IrNi3Ge2 (space group Pmc2_1, no. 26), Al_Ge (next to 4 Ir and 5 Ni), site fraction 1/8
functional: r2SCAN
lattice constant a: 3.795 Å
lattice constant b: 7.240 Å
lattice constant c: 5.384 Å
mean distance from the doped site to its 9 nearest neighbours: 2.488 Å
change in volume per atom: -0.465 %

Mo2Ru4CuAl (space group R-3m, no. 166)
functional: HSE06
density of states within about 0.2 eV of the Fermi level: 0.101 states/eV per atom

CsK2InCl6 (space group R3, no. 146)
functional: r2SCAN+rVV10
energy above hull: 67 meV/atom
cohesive energy: 3.28 eV/atom
density: 2.67 g/cm³

Ag5TeO4 (space group C2/m)
functional: r2SCAN
plasma frequency: 3.81 eV
rms Fermi velocity: 9.31 ×10⁵ m/s
resistivity times mean free path: 32.4 ×10⁻¹⁶ Ω m²
lowest plasma frequency: 1.60 eV
highest plasma frequency: 5.51 eV
resistivity times mean free path along best axis: 16.4 ×10⁻¹⁶ Ω m²

hcp Ar (space group P63/mmc)
functional: r2SCAN+rVV10
field gradient Vzz (Ar): 0.00 ×10²¹ V/m²

Gd3YAu4 (space group Pmm2)
functional: r2SCAN
electrons per atom (filled shells, Gd 5d): 2.2
band centre from the Fermi level (filled shells, Gd 5d): -2.42 eV
electrons per atom (filled shells, Gd 4f): 7.1
band centre from the Fermi level (filled shells, Gd 4f): -5.71 eV
electrons per atom (filled shells, Y 4d): 2.1
band centre from the Fermi level (filled shells, Y 4d): -2.37 eV

Nb12Si11B (space group Amm2), (001) surface
functional: PBEsol
surface energy: 1.98 J/m2

LaCrFeC2 (space group I-4m2)
functional: r2SCAN
states at the Fermi level: 0.44 per eV per atom

C13H20Br2N4Ni (space group P-1, no. 2)
functional: r2SCAN+rVV10 shifted to the HSE06 gap
refractive index at long wavelengths: 1.69
electronic permittivity: 2.87
refractive index at 589 nm: 1.72
birefringence at long wavelengths: 0.099
birefringence at 589 nm: 0.108
Abbe number: 36

C20H10La2O18 (space group P-1, no. 2)
functional: r2SCAN+rVV10 shifted to the HSE06 gap
refractive index at 589 nm (at 42° from c): 1.64
refractive index at 589 nm (at 30° from a): 1.87
refractive index at 589 nm (at 32° from b): 1.94

Y2PtCu (space group Pmn2_1, no. 31)
functional: r2SCAN
states at Fermi level with spin-orbit coupling: 0.65 per eV per atom
cohesive energy with spin-orbit coupling: 5.13 eV/atom

Cd2HgZnTe4 (space group Pmm2, no. 25)
functional: B1WC
calculated band gap: 1.22 eV

Li2Ga2Se3Te (space group C2, no. 5)
functional: PBEsol
hole mass (harmonic mean over directions): 0.401 m_e
shear modulus (Hill average): 15.87 GPa
Young's modulus (Hill average): 41.50 GPa
Poisson's ratio (Hill average): 0.307
longitudinal speed of sound in a polycrystal: 3.605 km/s

MgSF (space group C2/m, no. 12)
functional: vdW-DF-cx
remark: without LO-TO splitting
highest zone-center phonon: 504 cm-1

Tl2MnTe2 (space group Ibam)
functional: r2SCAN + spin-orbit coupling
magnetic anisotropy constant: 0.19 MJ/m³
magnetic anisotropy energy: 0.20 meV per magnetic atom

Cd7ZnS6Se2 (space group P3m1)
functional: HSEsol
calculated band gap: 1.62 eV

Bi2MgSnO6 (space group R3, no. 146)
functional: G0W0 with spin-orbit coupling
calculated band gap: 4.13 eV

Sc3Ru2Fe (space group P4/mmm, no. 123)
functional: HSE06
magnetic moment: 0.39 μB/atom

BaYCuSe3 (space group Cmcm, no. 63)
functional: r2SCAN+rVV10
rms displacement at 298 K (Cu, a): 0.131 Å
rms displacement at 298 K (Cu, b): 0.120 Å
rms displacement at 298 K (Cu, c): 0.115 Å
rms displacement at 298 K (Se, a): 0.090 Å
rms displacement at 298 K (Se, b): 0.096 Å
rms displacement at 298 K (Se, c): 0.095 Å

CuNb13O33 (space group C2/m, no. 12), biaxial ε∥ = +4.5%, (100) plane
functional: HSE06
lattice constant a: 21.82 Å
lattice constant b: 3.967 Å
lattice constant c: 16.14 Å
density: 4.281 g/cm³
mean distance to the nearest neighbour: 1.865 Å
shortest distance from Cu to its first shell of neighbours: 1.821 Å
lab value: CuNb13O33 (C2/m): a = 22.485, b = 3.818, c = 15.378 Å (single crystal, 294 K, single-crystal diffraction, on the paper's own axes)

BiPd2Se3 (space group P-3m1)
functional: r2SCAN
states at Fermi level with spin-orbit coupling: 0.46 per eV per atom

Sr2Zn(OH)6 (space group P21/c)
functional: r2SCAN
bulk modulus: 61 GPa

Sr9Cu2Zn4O14 (space group C2/m, no. 12)
functional: r2SCAN
highest mode slope: 4.3 cm-1/GPa
highest mode Gruneisen parameter: 0.61
least Gruneisen parameter of modes from 50 cm-1: -0.4
bulk modulus: 92 GPa

NaTlWF6 (space group P-31c, no. 163)
functional: r2SCAN+U
nearest neighbours (W–F): 1.98 Å
nearest neighbours (Na–F): 2.31 Å
nearest neighbours (Tl–F): 2.79 Å

Mn3Pd12Ag (space group P4/mmm)
functional: r2SCAN
bulk modulus: 161 GPa

CrGa4 (space group Im-3m)
functional: r2SCAN
absorption of a small sphere in water (400 to 700 nm): 7.1 μm²/μm³
absorption of a small sphere in water (700 to 1350 nm): 2.8 μm²/μm³

RbNa2P (space group Fm-3m)
functional: PBEsol
remark: doubtful: two programs disagree under PBEsol
static dielectric constant: 21.9

BaLaZrN3 (space group P2_1/m, no. 11)
functional: r2SCAN
electrons per atom (filled shells, Ba 5p): 5.9
band centre from the valence band top (filled shells, Ba 5p): -12.57 eV
electrons per atom (filled shells, La 5d): 1.6
band centre from the valence band top (filled shells, La 5d): -1.99 eV
electrons per atom (filled shells, La 4f): 0.2
band centre from the valence band top (filled shells, La 4f): -1.34 eV

La2O2(O2) (space group C2/m)
functional: r2SCAN shifted to the HSE06 gap
refractive index at long wavelengths: 1.97
electronic permittivity: 3.88
refractive index at 589 nm: 2.00
birefringence at long wavelengths: 0.097
birefringence at 589 nm: 0.099
Abbe number: 41

ZrCuGeP (space group P4/nmm, no. 129)
functional: r2SCAN
states at the Fermi level per eV per atom of its element (Zr 4d): 0.23
states at the Fermi level per eV per atom of its element (Cu 3d): 0.029
states at the Fermi level per eV per atom of its element (Ge 4s): 0.019
states at the Fermi level per eV per atom of its element (Ge 4p): 0.076
states at the Fermi level per eV per atom of its element (P 3p): 0.065

WP2 (space group C2/m)
functional: SG4
volume: 14.3 Å³/atom
lab value: volume 14.60 Å³/atom (diffraction)

C11H16ClN5O2 (space group Cc, no. 9)
functional: r2SCAN+rVV10
elastic constant (C44): 7.0 GPa
elastic constant (C55): 11.0 GPa
elastic constant (C66): 5.5 GPa
elastic constant (C15): 3.3 GPa
elastic constant (C25): 1.0 GPa
elastic constant (C35): -1.0 GPa